With DFT (PBEsol), we obtain for Zr3VN (#12) a V/N of 17 Å^3/atom. With r2SCAN+D3(BJ)-ATM, we obtain for MgAlGaO4 (Imma) a V/N of 10 Å^3/atom. Calculations on C10H10Br4I2N2O2U (#2) with r2SCAN+rVV10 yield a V/N of 16 Å^3/atom. As measured, it has a volume of 16.79 Å³/atom (293 K, diffraction). Calculations on C14H16AuS6 (#2) with r2SCAN+rVV10 yield a V/N of 11 Å^3/atom. When it is measured, the volume is 11.90 Å³/atom (293 K, diffraction). With SevenNet-0 (machine-learned potential), we obtain for ZrRuPdSi2 (#119) a V/N of 16 Å^3/atom. Calculations on Ge2S3 (R-3) with DFT-LDA (remark: doubtful: it relaxed to a cell whose proportions differ from the given one's by over 8%) yield a V/N of 19 Å^3/atom. With DFT (PBEsol), we obtain for HfTiCo2Pd2In2 (#129) (superlattice period 2 + 2) a V/N of 15 Å^3/atom. Calculations on Ta4Si3 (#140) with r2SCAN meta-GGA yield a V/N of 16 Å^3/atom.